DFT results

Calculations on Y5Si3 (P63/mcm) with PBE yield a lattice constant a of 8.451 Å and a lattice constant c of 6.381 Å. Experimentally, it has a = 8.4, c = 6.3 Å (D8_8).
Calculations on In2Au3Sb5 (#160) with PBEsol yield a lattice constant a of 4.450 Å, a lattice constant c of 53.75 Å, a volumetric mass density of 7.724 g/cm3 and an average nearest-neighbour interatomic distance of 2.684 Å.
Calculations on SmBiW2O9 (Pnma) with r2SCANh yield a lattice constant a of 32.357 Å, a b-axis lattice constant of 5.655 Å and a lattice constant c of 4.002 Å. When it is measured, a = 32.38, b = 5.664, c = 3.996 Å (293 K, diffraction, on the paper's own axes).
Calculations on AgBiP2Se6 (#148) with r2SCAN0 yield a lattice constant a of 6.693 Å and a lattice constant c of 42.010 Å. Experimentally, it has a = 6.644, c = 39.636 Å (powder X-ray diffraction).
Calculations on SrIn2O4 (Pnma) with r2SCAN yield a lattice constant a of 9.847 Å, a b-axis lattice constant of 3.275 Å, a lattice constant c of 11.54 Å, a volumetric mass density of 6.806 g/cm3, an average nearest-neighbour interatomic distance of 2.225 Å and a shortest center-to-vertex distance in the In coordination polyhedron of 2.146 Å. Measurements on it find a = 9.809, b = 3.265, c = 11.449 Å (diffraction, on the paper's own axes).
Calculations on Nd10OSe14 (I41/acd) with revPBE yield a lattice constant a of 15.873 Å and a lattice constant c of 21.004 Å. When it is measured, a = 15.598, c = 20.629 Å (293 K, diffraction).
Calculations on a germanium dopant on a gallium site in Ti3Ga (#223) (1/8 substitution) with r2SCAN yield a lattice constant a of 5.053 Å, a mean dopant-site bond length (CN = 12) of 2.816 Å and a ΔV_atom/V_atom of -0.136 %.
With r2SCAN, we obtain for TiVSn2O8 (#71) a lattice constant a of 6.172 Å, a b-axis lattice constant of 6.547 Å, a lattice constant c of 6.587 Å, a volumetric mass density of 5.792 g/cm3 and an average nearest-neighbour interatomic distance of 1.960 Å.
Calculations on AlNbO4 (#216) (at 8 gigapascals) with r2SCAN yield a lattice constant a of 8.083 Å, a volumetric mass density of 2.313 g/cm3, an average nearest-neighbour interatomic distance of 1.714 Å, a shortest center-to-vertex distance in the Al coordination polyhedron of 1.696 Å, a longest Al bond length in the first coordination shell of 1.696 Å and a relative volume variation of -6.751 %.
Calculations on As substituting for P (site 4 of 8) in InAl7P8 (Cm) (1 in 24) with r2SCAN yield a lattice constant a of 6.774 Å, a b-axis lattice constant of 3.911 Å, a lattice constant c of 25.68 Å, a mean dopant-site bond length (CN = 4) of 2.486 Å and a ΔV_atom/V_atom of 0.451 %.
With HSE06, we obtain for Cu2CdSiS2Te2 (#42) a lattice constant a of 8.179 Å, a b-axis lattice constant of 8.335 Å, a lattice constant c of 11.10 Å, a volumetric mass density of 5.153 g/cm3, an average nearest-neighbour interatomic distance of 2.361 Å and an average distance d_avg from Cu to the 4 nearest atoms of 2.479 Å.
With r2SCAN, we obtain for BaCaZnBi2 (#36) a lattice constant a of 4.769 Å, a b-axis lattice constant of 18.61 Å, a lattice constant c of 7.521 Å, a volumetric mass density of 6.577 g/cm3 and an average nearest-neighbour interatomic distance of 3.064 Å.
With r2SCAN, we obtain for InGa4Sb5 (R3m) (-1.2% biaxial strain in the (0001) plane) a lattice constant a of 4.343 Å, a lattice constant c of 54.24 Å, a volumetric mass density of 5.636 g/cm3, an average nearest-neighbour interatomic distance of 2.663 Å, a shortest center-to-vertex distance in the Ga coordination polyhedron of 2.644 Å and a longest Ga bond length in the first coordination shell of 2.659 Å.
With r2SCAN, we obtain for MgMoN2 (#194) (under uniaxial strain of -1% in the [0001] direction) a lattice constant a of 2.913 Å, a lattice constant c of 10.42 Å, a volumetric mass density of 6.430 g/cm3, an average nearest-neighbour interatomic distance of 2.121 Å, a shortest center-to-vertex distance in the N coordination polyhedron of 2.115 Å and a longest N bond length in the first coordination shell of 2.140 Å. In the lab, unstrained MgMoN2 (P63/mmc) shows a = 2.924 Å (powder XRD).
Calculations on Ge2TeSe4S2 (#5) (under uniaxial strain of -2% in the [010] direction) with r2SCAN+rVV10 yield a lattice constant a of 6.360 Å, a b-axis lattice constant of 10.79 Å, a lattice constant c of 6.241 Å, a volumetric mass density of 5.064 g/cm3, an average nearest-neighbour interatomic distance of 2.503 Å and a shortest center-to-vertex distance in the Se coordination polyhedron of 2.544 Å.
With BLYP, we obtain for beta-Na2S2 (P63/mmc) a lattice constant a of 4.557 Å and a lattice constant c of 10.551 Å. As measured, it has a = 4.494, c = 10.228 Å (X-ray rotation and powder photographs).
With rev-vdW-DF2, we obtain for K4Si23 (Pm-3n) a lattice constant a of 10.305 Å. In the lab, it shows a = 10.3 Å (diffraction).
With r2SCAN, we obtain for TaFeAs (#62) a lattice constant a of 6.257 Å, a b-axis lattice constant of 3.722 Å and a lattice constant c of 7.040 Å.
Calculations on SnW2S8 (#164) with rev-vdW-DF2 yield a lattice constant a of 7.161 Å, a lattice constant c of 6.532 Å, a volumetric mass density of 4.253 g/cm3 and an average nearest-neighbour interatomic distance of 2.234 Å.
With r2SCAN, we obtain for a tellurium dopant on a sulfur site (4-fold site) in RuCo8S8 (#139) (1/16 substitution) a lattice constant a of 6.976 Å, a lattice constant c of 9.882 Å, a mean dopant-site bond length (CN = 4) of 2.356 Å and a ΔV_atom/V_atom of 2.702 %.
Calculations on Ga2TaAsO8 (Cmmm) (-1.2% biaxial strain in the (010) plane) with r2SCAN yield a lattice constant a of 6.226 Å, a b-axis lattice constant of 6.575 Å, a lattice constant c of 5.876 Å, a volumetric mass density of 7.226 g/cm3, an average nearest-neighbour interatomic distance of 1.872 Å and a shortest center-to-vertex distance in the As coordination polyhedron of 1.816 Å.
Calculations on DyPtSb (#119) (at 3 gigapascals) with PBEsol yield a lattice constant a of 4.578 Å, a lattice constant c of 6.498 Å, a volumetric mass density of 11.69 g/cm3, an average nearest-neighbour interatomic distance of 2.807 Å, a shortest center-to-vertex distance in the Dy coordination polyhedron of 2.807 Å and a longest Dy bond length in the first coordination shell of 2.807 Å.
Calculations on A15 Cr3Ga with BEEF-vdW yield a lattice constant a of 4.604 Å. In the lab, it shows a = 4.652 Å.
Calculations on C2H6Cl5SeTa (#36) (at 2 gigapascals) with HSE06+D3 yield a lattice constant a of 7.828 Å, a b-axis lattice constant of 11.52 Å, a lattice constant c of 10.38 Å, a volumetric mass density of 3.317 g/cm3, an average nearest-neighbour interatomic distance of 1.628 Å and a shortest center-to-vertex distance in the H coordination polyhedron of 1.084 Å.
Calculations on Nb2O3 (C2/c) with r2SCAN yield a lattice constant a of 9.343 Å, a b-axis lattice constant of 5.236 Å, a lattice constant c of 5.179 Å, a volumetric mass density of 6.874 g/cm3, an average nearest-neighbour interatomic distance of 2.073 Å and a conventional unit cell angle β of 116.9 deg.
Calculations on Y3InS6 (#36) (under uniaxial strain of -1.5% in the [100] direction) with HSE06 yield a lattice constant a of 10.52 Å, a b-axis lattice constant of 13.41 Å, a lattice constant c of 6.596 Å, a volumetric mass density of 4.094 g/cm3, an average nearest-neighbour interatomic distance of 2.569 Å and a shortest center-to-vertex distance in the S coordination polyhedron of 2.422 Å.
Calculations on ordered Sn0.25Si0.25Ge0.5 (#6) with r2SCAN yield a lattice constant a of 6.769 Å, a b-axis lattice constant of 4.108 Å and a lattice constant c of 7.147 Å.
Calculations on Tl2Ba2CaCu2O8 (#139) with r2SCAN yield a lattice constant a of 3.849 Å and a lattice constant c of 29.969 Å. Experiment gives it a = 3.855, c = 29.318 Å (single crystal, single-crystal X-ray diffraction).
With r2SCAN+D3(BJ), we obtain for a chlorine dopant on a bromine site (site 2 of 4) in AlBr4 (#2) (4.17% Cl doping) a lattice constant a of 6.750 Å, a b-axis lattice constant of 7.108 Å, a lattice constant c of 7.357 Å, a mean dopant–nearest-neighbour distance of 2.102 Å and a ΔV_atom/V_atom of -0.681 %.
Calculations on NpNi2Ge2 (P4/mmm) (+1.5% uniaxial strain along [001]) with PBEsol (remark: doubtful) yield a lattice constant a of 3.932 Å, a lattice constant c of 9.955 Å and a shortest center-to-vertex distance in the Ni coordination polyhedron of 2.327 Å.
With r2SCAN0, we obtain for α-NbO2 (I41/a) a lattice constant a of 13.686 Å and a lattice constant c of 5.917 Å. In experiments on NbO2 (I41/a), a = 13.7, c = 5.99 Å (powder neutron diffraction).
With r2SCAN+D3(BJ), we obtain for ordered In0.625Ga0.375Se (#6) a lattice constant a of 6.787 Å, a b-axis lattice constant of 3.913 Å, a lattice constant c of 16.63 Å and a conventional unit cell angle β of 90.05 deg.